DFT results

We ran LDA on rock salt MgSe in Fm-3m and found that its mean electronic relative permittivity is 6.740, its mean linear thermal expansion coefficient at 300 K is 16.06 10⁻⁶/K, its mean Grüneisen parameter at 300 K is 1.685, its heat capacity at constant pressure at 300 K is 48.02 J/(mol K), its entropy at 298.15 K is 65.04 J/(mol K) and its long-wavelength refractive index (mean over directions) is 2.596. Experiment gives it an electronic permittivity of 5.9 (rock salt), a heat capacity of 47.98 J/(mol K) (rock salt, 298 K), a standard entropy of 62.76 J/(mol K) (rock salt, 298 K) and a refractive index of 2.44 (rock salt, at 589 nm). We ran LDA on rock-salt BaS in Fm-3m and found that its mean electronic relative permittivity is 5.152, its mean linear thermal expansion coefficient at 300 K is 11.65 10⁻⁶/K, its mean Grüneisen parameter at 300 K is 1.392, its heat capacity at constant pressure at 300 K is 48.64 J/(mol K), its entropy at 298.15 K is 77.24 J/(mol K) and its long-wavelength refractive index (mean over directions) is 2.270. When it is measured, the electronic permittivity is 4.64 (rock-salt), the linear thermal expansion coefficient is 12 10⁻⁶/K (cubic, 298 to 1273 K), the heat capacity is 49.38 J/(mol K) (295 K, low-temperature calorimetry), the standard entropy is 78.2 J/(mol K) (cubic, 298 K) and the refractive index is 2.155 (at 589 nm). We ran PBEsol on cubic KNa3O2 in Pn-3m and found that its mean electronic relative permittivity is 3.357, its mean linear thermal expansion coefficient at 300 K is 33.05 10⁻⁶/K, its mean Grüneisen parameter at 300 K is 1.774, its heat capacity at constant pressure at 300 K is 144.54 J/(mol K), its entropy at 298.15 K is 178.38 J/(mol K) and its long-wavelength refractive index (mean over directions) is 1.832. We ran PBEsol on tetragonal Sr4H4Br3Cl in I4mm and found that its mean electronic relative permittivity is 4.009, its mean linear thermal expansion coefficient at 300 K is 21.49 10⁻⁶/K, its mean Grüneisen parameter at 300 K is 1.615, its heat capacity at constant pressure at 300 K is 230.9 J/(mol K), its entropy at 298.15 K is 346.6 J/(mol K) and its long-wavelength refractive index (mean over directions) is 2.002. When Lu2VPO8 in I-4m2 is calculated with PBEsol, the mean electronic relative permittivity is 3.973, the mean linear thermal expansion coefficient at 300 K is 4.141 10⁻⁶/K, the thermal expansion coefficient across the c axis at 300 K is 2.867 10⁻⁶/K, the thermal expansion coefficient along the c axis at 300 K is 6.689 10⁻⁶/K, the mean Grüneisen parameter at 300 K is 0.749 and the heat capacity at constant pressure at 300 K is 213.5 J/(mol K). When cubic Rb4ICl3 in Pm-3m is calculated with PBE, the mean electronic relative permittivity is 2.378, the mean linear thermal expansion coefficient at 300 K is 51.52 10⁻⁶/K, the mean Grüneisen parameter at 300 K is 1.941, the heat capacity at constant pressure at 300 K is 215.20 J/(mol K), the entropy at 298.15 K is 436.88 J/(mol K) and the long-wavelength refractive index (mean over directions) is 1.542. When Sr3CaS4 in Pm-3m is calculated with PBEsol, the mean electronic relative permittivity is 4.957, the mean linear thermal expansion coefficient at 300 K is 13.91 10⁻⁶/K, the mean Grüneisen parameter at 300 K is 1.513, the heat capacity at constant pressure at 300 K is 191.76 J/(mol K), the entropy at 298.15 K is 262.64 J/(mol K) and the long-wavelength refractive index (mean over directions) is 2.227. We ran PBEsol on cubic Ba4SeS3 in Pm-3m and found that its mean electronic relative permittivity is 5.135, its mean linear thermal expansion coefficient at 300 K is 13.60 10⁻⁶/K, its mean Grüneisen parameter at 300 K is 1.493, its heat capacity at constant pressure at 300 K is 196.80 J/(mol K), its entropy at 298.15 K is 328.40 J/(mol K) and its long-wavelength refractive index (mean over directions) is 2.266. We ran PBEsol on BaPbMo2O8 in I-4 and found that its mean electronic relative permittivity is 4.497, its mean linear thermal expansion coefficient at 300 K is 16.19 10⁻⁶/K, its mean Grüneisen parameter at 300 K is 1.586, its heat capacity at constant pressure at 300 K is 240.0 J/(mol K), its entropy at 298.15 K is 313.6 J/(mol K) and its long-wavelength refractive index (mean over directions) is 2.121. We ran PBEsol on cubic BaSr3S4 in Pm-3m and found that its mean electronic relative permittivity is 4.897, its mean linear thermal expansion coefficient at 300 K is 13.55 10⁻⁶/K, its mean Grüneisen parameter at 300 K is 1.480, its heat capacity at constant pressure at 300 K is 193.68 J/(mol K), its entropy at 298.15 K is 286.72 J/(mol K) and its long-wavelength refractive index (mean over directions) is 2.213. When AlGaF6 in R-3 is calculated with PBEsol, the mean electronic relative permittivity is 2.147, the mean linear thermal expansion coefficient at 300 K is 20.16 10⁻⁶/K, the thermal expansion coefficient across the c axis at 300 K is 29.60 10⁻⁶/K, the mean Grüneisen parameter at 300 K is 0.696, the heat capacity at constant pressure at 300 K is 159.04 J/(mol K) and the entropy at 298.15 K is 154.80 J/(mol K). When cubic SrPb3F8 in Pm-3m is calculated with PBEsol, the mean electronic relative permittivity is 3.114, the mean linear thermal expansion coefficient at 300 K is 22.90 10⁻⁶/K, the mean Grüneisen parameter at 300 K is 2.271, the heat capacity at constant pressure at 300 K is 293.5 J/(mol K), the entropy at 298.15 K is 410.9 J/(mol K) and the long-wavelength refractive index (mean over directions) is 1.765. When trigonal Cs2RbI3 in P-3m1 is calculated with PBEsol, the mean electronic relative permittivity is 3.450, the mean linear thermal expansion coefficient at 300 K is 53.45 10⁻⁶/K, the mean Grüneisen parameter at 300 K is 2.261, the heat capacity at constant pressure at 300 K is 165.06 J/(mol K), the entropy at 298.15 K is 365.64 J/(mol K) and the long-wavelength refractive index (mean over directions) is 1.857. We ran PBEsol on tetragonal BaPbW2O8 in I-4 and found that its mean electronic relative permittivity is 4.294, its mean linear thermal expansion coefficient at 300 K is 14.88 10⁻⁶/K, its mean Grüneisen parameter at 300 K is 1.450, its heat capacity at constant pressure at 300 K is 239.2 J/(mol K), its entropy at 298.15 K is 324.2 J/(mol K) and its long-wavelength refractive index (mean over directions) is 2.072.